Computed values

crystal  symmetry  case  theory  volume [Å³ per atom]  measured
sulvanite TaCu3S4  -  -  HSE  21.7  -
L12 Pt3Sc  -  -  CHGNet 0.3.0 (machine-learned potential)  16.3  volume 15.50 Å³/atom (diffraction)
EuAsO4  I41/a  -  r2SCAN+rVV10  12.1  EuAsO4 (I41/amd): volume 13.62 Å³/atom (295 K, diffraction)
PdTe  R-3m  -  r2SCAN+rVV10  23.7  PdTe (P63/mmc): volume 21.17 Å³/atom (diffraction)
Ac2IF5  P-3m1  -  r²SCAN  20.0  -
PdTl  P63/mmc  -  r²SCAN  21.6  -
MgCN2  R-3m  -  SevenNet-0 (machine-learned potential)  11.2  -
PtGeO4  Fdd2  -  r²SCAN  10.1  -
Lu5Os3Ir8B2  Amm2  no spin  r²SCAN  16.0  -
MoAg  P4/nmm  -  GGA-PBEsol  16.2  -
BaPTe3  P21/c  -  r2SCAN+rVV10  35.0  -
Zn4Au3Pd  Im-3m  -  r²SCAN  15.2  -
InCsSiS4  C2  -  r2SCAN+rVV10  30.1  -
Na3Fe4Sb4  I4mm  -  r²SCAN  23.9  -
Mg2TiRu2  I4/mmm  -  GGA-PBEsol  15.8  -
TiWN  P3m1  -  r²SCAN  12.1  -